| compound | space group | case | functional | remark | result | lab value |
|---|---|---|---|---|---|---|
| Ta4SeS | P4mm | - | the Boltzmann equation for a metal (r2SCAN, scaled by Ziman's formula, with PBEsol's spin-orbit correction) | - | electron-phonon resistivity at 77 K in the Ziman approximation 23.07 μΩ-cm | - |
| Na5TcO6 | C2/m | - | r2SCAN | - | cell volume per atom 11.8 Å³/atom | - |
| Sc3CuO | #63 | - | r2SCAN | - | TCR at 300 K 0.38 % per K; resistivity ρ at T = 77 K 13 μΩ-cm; 8 nm wire resistivity at 300 K along the best of three axes 81 μΩ-cm; current-weighted electron mean free path at 300 K 1.9 nm; transport relaxation time τtr (Drude model, 300 K) 8.4 fs; electronic thermal conductivity κe at 300 K estimated using the Wiedemann-Franz law 7.0 W/m-K | - |
| 2H-BaNiO3 | P63/mmc | Cl on O's site | r2SCAN with HSE06 band edges | further charges may be stable | zero-phonon line energy E_ZPL for capture of a hole by the defect with charge 0 1.97 eV; Franck-Condon shift dFC for capture of a hole by a center of charge 0 0.61 eV; mean energy of the phonons coupled to hole capture by a centre of charge 0 55 meV; lower bound on the Huang–Rhys factor S for hole capture in charge state 0 10.9; classical hole capture barrier (q = 0) 0.76 eV; emission maximum assuming radiative hole capture by a center of charge 0 1.36 eV | - |
| K3AgMnCl6 | R-3c | - | HSE06 | - | largest absolute integrated magnetization in any Mn atomic sphere 4.50 μ_B | - |
| CdAlSbTe | R3m | - | HSE06 with spin–orbit coupling | - | S_undoped(900 K) -492 μV/K | - |
| MnFeB2 | #26 | - | r2SCAN | - | μ0M 1.53 T; Fermi-level spin polarization 11 % | MnFeB2 (alloy, Pnma): saturation moment per atom = 0.6816 μB (magnetometry) |
| Ag2HgSnSe4 | I-42m | - | HISS | - | electron band mass 0.09 m0 | - |